Calculated properties

AuFeSb4(110) surface (space group P2/m) (6.3 Å thick film) was studied in PBEsol+DMFT, where its electronic specific heat coefficient equals 9.318 mJ/(mol K²).
Within PBEsol+DMFT, VTa2SiC4 (space group P3m1) is found to have an electronic specific heat coefficient of 11.800 mJ/(mol K²).
Co2Ga2S5 (space group P63/mmc) was studied in PBEsol+DMFT, where its electronic specific heat coefficient equals 59.859 mJ/(mol K²).
Within PBEsol+DMFT, a (001) film of FeRh2Al8 (about 11 Å thick (on the ordered crystal's own axes)) (remark: not the ground state) is found to have an electronic specific heat coefficient of 18.78 mJ/(mol K²).
Within PBEsol+DMFT, Ir3V3Ge2Si (space group P-62m) is found to have an electronic specific heat coefficient of 141.12 mJ/(mol K²).
RhCoAs2(010) surface (space group P21/m) (7.0 Å thick film) was studied in PBEsol+DMFT, where its electronic specific heat coefficient equals 11.760 mJ/(mol K²).
MoW4Nb5(110) surface (space group P4/mmm) (4.5 Å thick film) was studied in PBEsol+DMFT, where its electronic specific heat coefficient equals 44.31 mJ/(mol K²).
Within PBEsol+DMFT, Pd2Ni3Co (space group P2/m) is found to have an electronic specific heat coefficient of 167.52 mJ/(mol K²).
Within PBEsol+DMFT, NiPtMo2 (space group Pmm2) is found to have an electronic specific heat coefficient of 9.512 mJ/(mol K²).
Within PBEsol+DMFT, HfMo2N (space group Cmmm) is found to have an electronic specific heat coefficient of 8.748 mJ/(mol K²).
Sn2Ni (space group I4/mcm) was studied in PBEsol+DMFT, where its electronic specific heat coefficient equals 3.555 mJ/(mol K²).
Cu2Ni5 (space group Immm) was studied in PBEsol+DMFT, where its electronic specific heat coefficient equals 111.37 mJ/(mol K²).
Within PBEsol+DMFT, SnNiGe (space group F-43m) is found to have an electronic specific heat coefficient of 3.012 mJ/(mol K²).
Within PBEsol+DMFT, CrB2 (space group R-3m) (biaxial ε∥ = +1.2%, (10-10) plane) is found to have an electronic specific heat coefficient of 3.624 mJ/(mol K²). In the lab, CrB2 (P6/mmm) shows a Sommerfeld coefficient of 12.99 mJ/(mol K²) (at a low temperature, from the heat capacity, on a single crystal).
InTi2C MAX phase (under uniaxial strain of -1.5% in the [0001] direction) was studied in PBEsol+DMFT, where its electronic specific heat coefficient equals 3.168 mJ/(mol K²).
Within PBEsol+DMFT, VS2 (space group P-3m1) is found to have an electronic specific heat coefficient of 7.248 mJ/(mol K²).